| formula | symmetry | case | theory | remark | result | observed |
|---|---|---|---|---|---|---|
| ordered TlAlSe1.5S0.5 | Pm, monoclinic | - | DFT (PBEsol) | doubtful | a 6.462 Å; unit-cell edge length c 6.935 Å; angle β between the conventional lattice vectors a and c 117.8 ° | - |
| ordered Mg0.25Hg0.5Zn0.25Te | P-4m2, tetragonal | uniaxially strained by +1% along [001] | hybrid DFT (HSE06) | - | a 4.533 Å; unit-cell edge length c 12.98 Å; mass density 6.233 g/cm³; average nearest-neighbor distance ⟨d_NN⟩ 2.766 Å; min. Hg–1NN distance 2.833 Å; longest Hg–neighbour distance in the first coordination sphere 2.836 Å | - |
| B19 PtTi | Pmma, orthorhombic | - | vdW-DF3-opt2 | - | a 4.601 Å; b 2.755 Å; unit-cell edge length c 4.843 Å | a = 4.592, b = 2.761, c = 4.838 Å (powder, on the paper's own axes) |
| FeKO2 | Pbca, orthorhombic | - | DFT (PBE) | - | a 5.669 Å; b 11.339 Å; unit-cell edge length c 15.963 Å | a = 5.6, b = 11.26, c = 15.941 Å (320 K, neutron powder diffraction, on the paper's own axes) |
| 1T-HfTe2 | - | As(Te) defect, 1 in every 18 substituted | r2SCAN+D3(BJ) | - | a 3.957 Å; unit-cell edge length c 6.696 Å; mean distance between the dopant and its 3 nearest neighbours 2.612 Å; ΔV/V (per-atom volumes) -1.818 % | - |
| 6R-S2Ta | - | Pd(Ta) defect (site 1 of 2), 1 in every 8 substituted | r2SCAN+D3(BJ) | - | a 3.363 Å; unit-cell edge length c 35.68 Å; mean distance between the dopant and its 6 nearest neighbours 2.470 Å; ΔV/V (per-atom volumes) 0.911 % | - |
| cotunnite HfO2 | Pnma | +3% biaxial strain in the (001) plane | DFT (r2SCAN) | - | a 5.684 Å; b 3.399 Å; unit-cell edge length c 6.278 Å; mass density 11.53 g/cm³; average nearest-neighbor distance ⟨d_NN⟩ 2.105 Å; min. Hf–1NN distance 2.101 Å | unstrained HfO2 (phase not stated): density = 10.108 g/cm³ (X-ray diffraction) |
| GaIrRhTi | I-4m2, tetragonal | - | DFT (PBEsol) | - | a 4.060 Å; unit-cell edge length c 6.786 Å | - |
| AuNiPdZn3 | I4/mmm, tetragonal | - | DFT (r2SCAN) | - | a 3.962 Å; unit-cell edge length c 20.93 Å; mass density 11.28 g/cm³; average nearest-neighbor distance ⟨d_NN⟩ 2.594 Å; min. Zn–1NN distance 2.488 Å; longest Zn–neighbour distance in the first coordination sphere 3.010 Å | - |
| cubic AsB | F-43m, cubic | - | vdW-DF-cx | - | a 4.783 Å | a = 4.777 Å |
| NTb | Fm-3m, cubic | - | revPBE | - | a 4.973 Å | a = 4.934 Å (NaCl type) |
| AgBCuGaO4 | I-4, tetragonal | - | DFT (r2SCAN) | - | a 4.769 Å; unit-cell edge length c 7.319 Å; mass density 6.305 g/cm³; average nearest-neighbor distance ⟨d_NN⟩ 1.723 Å | - |
| Heusler Ru2TiSn | Fm-3m | - | RPBE | - | a 6.333 Å | - |
| post-perovskite MgO3Si | - | - | hybrid DFT (HSE06) | - | a 2.679 Å; b 9.081 Å; unit-cell edge length c 6.642 Å; mass density 4.127 g/cm³; average nearest-neighbor distance ⟨d_NN⟩ 1.840 Å; min. O–1NN distance 1.787 Å | MgO3Si (phase not stated): density = 3.19 g/cm³ (monoclinic) |
| Au3InSb2 | I4/mmm | - | DFT (r2SCAN) | - | a 3.974 Å; unit-cell edge length c 17.62 Å; mass density 11.33 g/cm³; average nearest-neighbor distance ⟨d_NN⟩ 2.780 Å; mean separation ⟨d⟩ between antimony and its 6 closest neighbors 2.847 Å | - |
| monoclinic AlNbO4 | C2/m, monoclinic | uniaxially strained by +1.6% along [010] | DFT (r2SCAN) | - | a 12.06 Å; b 3.824 Å; unit-cell edge length c 6.461 Å; mass density 4.300 g/cm³; average nearest-neighbor distance ⟨d_NN⟩ 1.860 Å; min. Al–1NN distance 1.836 Å | AlNbO4 (C2/m): a = 12.156, b = 3.735, c = 6.489 Å (X-ray powder diffraction, on the paper's own axes) |
| Br4Cl4CsFr3 | Amm2, orthorhombic | - | hybrid DFT (HSE06) | - | a 7.020 Å; b 7.020 Å; unit-cell edge length c 22.28 Å; mass density 3.821 g/cm³; average nearest-neighbor distance ⟨d_NN⟩ 2.930 Å | - |
| CaO4W | I4_1/a, tetragonal | - | revTPSS | - | a 5.257 Å; unit-cell edge length c 11.341 Å | a = 5.239, c = 11.378 Å (scheelite, single crystal) |
| BaNi2Zn3 | Cmcm | - | DFT (r2SCAN) | - | a 10.50 Å; b 7.850 Å; unit-cell edge length c 5.169 Å; mass density 7.029 g/cm³; average nearest-neighbor distance ⟨d_NN⟩ 2.587 Å; min. Zn–1NN distance 2.457 Å | - |
| AlHf2O6Rb | P4/mmm, tetragonal | - | DFT (PBEsol) | - | a 5.908 Å; unit-cell edge length c 4.052 Å; mass density 6.639 g/cm³; average nearest-neighbor distance ⟨d_NN⟩ 2.023 Å | - |
| AuNi5 | Cmmm, orthorhombic | - | DFT (PBEsol) | - | a 3.590 Å; b 10.72 Å; unit-cell edge length c 3.591 Å; mass density 11.79 g/cm³; average nearest-neighbor distance ⟨d_NN⟩ 2.463 Å; mean separation ⟨d⟩ between gold and its 12 closest neighbors 2.571 Å | - |
| ordered Si0.5Ge0.5O2 | P2_1, monoclinic | - | hybrid DFT (HSE06) | - | a 5.092 Å; b 5.080 Å; unit-cell edge length c 14.27 Å; mass density 2.963 g/cm³; average nearest-neighbor distance ⟨d_NN⟩ 1.662 Å; angle β between the conventional lattice vectors a and c 90.02 ° | - |
| L12 Al3Nb | - | - | DFT (r2SCAN) | - | a 3.970 Å; mass density 4.615 g/cm³; average nearest-neighbor distance ⟨d_NN⟩ 2.807 Å; shortest Al–X distance (X any atom) 2.807 Å | Al3Nb (I4/mmm): density = 4.54 g/cm³ |
| ordered Sc0.5In0.5N | R-3m, rhombohedral | under 6 GPa | DFT (r2SCAN) | - | a 3.236 Å; unit-cell edge length c 15.53 Å; mass density 6.643 g/cm³; average nearest-neighbor distance ⟨d_NN⟩ 2.257 Å; min. N–1NN distance 2.240 Å; longest N–neighbour distance in the first coordination sphere 2.306 Å | - |